{"formula": "CaZnOSe", "sg": "P63mc, #186", "xc": "r2SCAN with independent particles and HSE06's gap", "independent-particle electronic dielectric constant": 4.81, "Abbe value": 17.7, "polarization-dependent absorption edge shift [eV]": 0.53, "abs. coeff. (589 nm) [per μm]": 0.00}
{"formula": "tetragonal CsAgCl2", "xc": "r2SCAN+rVV10", "mass per unit volume [g/cc]": 4.25, "decomposition energy (negative if stable) [meV/atom]": -7, "cohesive energy per atom [eV/atom]": 3.16}
{"formula": "Pb3ScF9", "sg": "R-3, #148", "xc": "r2SCAN+rVV10", "volume [Å³/atom]": 15}
{"formula": "Sr5Sm2O8", "sg": "P-3m1, #164", "case": "compare: mixture", "xc": "LDA against the same mixture", "LDA decomposition energy (compound minus competing-phase mixture) [meV/atom]": 86}
{"formula": "NiAs-type PtSn", "case": "at a pressure of 4 GPa", "xc": "PBEsol", "volumetric strain [%]": -2.515}
{"formula": "AuNbS2", "sg": "P63/mmc, #194", "xc": "r2SCAN", "net spin moment [μ_B/atom]": 0.0}
{"formula": "AgGaSeTe", "sg": "Cc, #9", "case": "+2.4% (001) biaxial strain", "xc": "PBEsol", "strain-induced change in total energy [meV/atom]": 4.699, "average in-plane stress (tensile positive) [GPa]": 1.164}
{"formula": "SnSe", "sg": "Pm-3m, #221", "expt.": "SnSe (orthorhombic distorted rock salt, Pnma): density 6.18 g/cm³ (300 K)", "xc": "HSE06", "mass per unit volume [g/cc]": 6.77, "decomposition energy (negative if stable) [meV/atom]": 322}
{"formula": "IrSiTe3", "sg": "R-3, #148", "xc": "r2SCAN+rVV10", "mass per unit volume [g/cc]": 7.52, "decomposition energy (negative if stable) [meV/atom]": 99, "cohesive energy per atom [eV/atom]": 4.22}
{"formula": "rutile IrO2", "case": "at a pressure of 4.5 GPa", "expt.": "IrO2 (P42/mnm) at ambient pressure: volume 10.68 Å³/atom (diffraction)", "xc": "RPBE", "volume [Å³/atom]": 11}
{"formula": "CaGdTi2O6", "sg": "Pmn21", "xc": "r2SCAN", "shear modulus μ [GPa]": 96, "elastic modulus (E) [GPa]": 248}
{"formula": "KNaMoO4", "sg": "Cmcm", "xc": "r2SCAN", "mass per unit volume [g/cc]": 3.14, "decomposition energy (negative if stable) [meV/atom]": 32, "cohesive energy per atom [eV/atom]": 4.93}
{"formula": "ZnTe with 10% CdTe, doped with 10^18.2 cm⁻³ As, grown at 800 °C with anion share 0.4", "xc": "HSE (33% exact exchange) defect energies in mass action", "log10 hole carrier concentration (cm-3)": 18.01, "log10 of the compensating charge density in cm⁻³": 14.02, "supersaturation of the dopant [eV]": -0.378}
{"formula": "ScSbTe", "sg": "Cmcm, #63", "xc": "PBE", "volume [Å³/atom]": 30}
{"formula": "La2GeI2", "sg": "P-3m1, #164", "xc": "r2SCAN+rVV10", "m*_DOS,e [m₀]": 1.22, "effective electron mass mn* in the direction of lowest mass [m₀]": 0.31, "m*e along the heaviest axis [m₀]": 1.20, "interband spacing to the next-higher band at the electron band edge [eV]": 1.83, "hole density-of-states effective mass [m₀]": 6.72, "hole effective mass in the lightest direction [m₀]": 0.86}
{"formula": "diamond (C)", "case": "-1.5% (111) biaxial strain", "xc": "AIREBO (force field)", "strain-induced change in total energy [meV/atom]": 11.71, "average in-plane stress (tensile positive) [GPa]": -23.16}
{"formula": "Sr2ZnN2", "sg": "I4/mmm, #139", "case": "+1.5% (001) biaxial strain", "xc": "PET-MAD-S 1.6 (machine-learned potential)", "strain-induced change in total energy [meV/atom]": 3.606, "average in-plane stress (tensile positive) [GPa]": 1.969}
{"formula": "GaBr", "sg": "Cmcm, #63", "xc": "HSE06", "calculated minimum vertical gap between the valence and conduction bands [eV]": 1.95}
{"formula": "Y3GaC", "sg": "Pm-3m, #221", "xc": "r2SCAN+rVV10", "mass per unit volume [g/cc]": 5.10, "decomposition energy (negative if stable) [meV/atom]": 8, "cohesive energy per atom [eV/atom]": 5.37, "DOS(EF) [per eV per atom]": 0.07}
{"formula": "InAlP2", "sg": "R-3m, #166", "expt.": "Al0.5In0.5P (alloy, F-43m): smallest direct gap 2.61 eV (film, 6e+17 carriers per cm³, p-type cladding layer in laser structure, photoreflectance)", "xc": "PBE", "calculated electronic band gap [eV]": 0.0}
{"formula": "CaMg2Sb2", "sg": "P-3m1", "xc": "GLLB-SC", "hole effective mass (harmonic mean over directions) [m₀]": 0.265}
{"formula": "MgCdSe2", "sg": "P3m1, #156", "case": "using the MgZnSe2 cell parameters", "xc": "PBE", "me* [m₀]": 0.14}
{"formula": "Ca4NF5", "sg": "Immm, #71", "xc": "r2SCAN+rVV10", "volume [Å³/atom]": 15}
{"formula": "NaBSe2", "sg": "C2/m, #12", "xc": "HSE06", "calculated electronic band gap [eV]": 3.2}
{"formula": "hexagonal MnSb", "case": "double counting: fixed, kelvin: 600", "xc": "PBEsol+DMFT at 600 K with a fixed double counting, paramagnetic", "DMFT-calculated electronic gap of the paramagnet [eV]": 0.0, "largest screened local moment along one axis from paramagnetic DMFT [μ_B]": 3.4, "highest DMFT-calculated instantaneous local moment along the quantization axis [μ_B]": 3.57}
{"formula": "NiRuP", "sg": "P-62m, #189", "xc": "r2SCAN", "remark": "the magnetic order is undecided", "net spin moment [μ_B/atom]": 0.0}
{"formula": "D022 NbAl3", "xc": "PW91+SOC", "density of states within about 0.2 eV of the Fermi energy [states/eV per atom]": 0.131}
{"formula": "half-Heusler VFeSb", "xc": "PET-OMAD-S (machine-learned potential)", "volume [Å³/atom]": 16}
{"formula": "Ac2MgGeO6", "sg": "Fm-3m, #225", "xc": "r2SCAN", "mass per unit volume [g/cc]": 8.79, "decomposition energy (negative if stable) [meV/atom]": -28, "cohesive energy per atom [eV/atom]": 6.09}
{"formula": "BaNiSn3", "sg": "Pm-3m, #221", "xc": "r2SCAN+rVV10", "volume [Å³/atom]": 27}
{"formula": "CsAg2ZrF8", "sg": "P-1, #2", "xc": "r2SCAN", "mass per unit volume [g/cc]": 4.84, "decomposition energy (negative if stable) [meV/atom]": 38, "cohesive energy per atom [eV/atom]": 4.33, "DOS(EF) [per eV per atom]": 0.08}
{"formula": "hexagonal CdS", "expt.": "volume 25.12 Å³/atom (diffraction)", "xc": "PBEsol", "volume [Å³/atom]": 25}